compound  space group  case  observed  theory  calculated direct band gap [eV]
zinc-blende GaP  F-43m  -0.5% biaxial strain in the (001) plane  unstrained GaP (zincblende, F-43m): smallest direct gap = 2.78 eV (300 K)  DFT (LDA)  1.695
marcasite-type FeSe<sub>2</sub>  -  at 6 GPa  -  DFT-HSE06  2.109
coesite (SiO2)  C2/c  +2.25% biaxial strain in the (001) plane, other dimensions held  unstrained SiO2 (P42/mnm): optical gap = 8.75 eV (single crystal, 290 K, optical absorption threshold)  HSE06@PBE  7.522
CdZnTe2  R3m  -  -  PW91  0.772
Ge<sub>2</sub>STe  R3m  +1% biaxial strain in the (0001) plane, other dimensions held  -  GLLB-SC  1.085
w-BN  -  -  BN (hexagonal (h-BN), P63/mmc): smallest direct gap = 6.45 eV (film, doped, 300 K, photocurrent excitation spectroscopy)  HSE03  9.684
bismuth niobium carbide BiNbC<sub>2</sub>  R3m  -  -  r²SCAN+rVV10  1.353
B<sub>2</sub>AsSb  P-4m2  -  -  LAK  1.344
hexagonal CdS  -  (10-10)-oriented surface, 3.6 Å film  bulk CdS (greenockite, P63mc): band gap = 2.4 eV  DFT-PBE  1.957
WSeS  P-3m1  -1.2% uniaxial strain along [1-100]  WSeS (alloy, P63/mmc): optical gap = 1.77 eV (1 layer, micro-photoluminescence peak)  PBE+D3(BJ)  1.018
Pb2SnTiO6  P4mm  -1% biaxial strain in the (001) plane  -  HSEsol  3.393
indium nitride InN  -  -  band gap = 0.7 eV (wurtzite, 298 K, approximate)  PBE0  1.121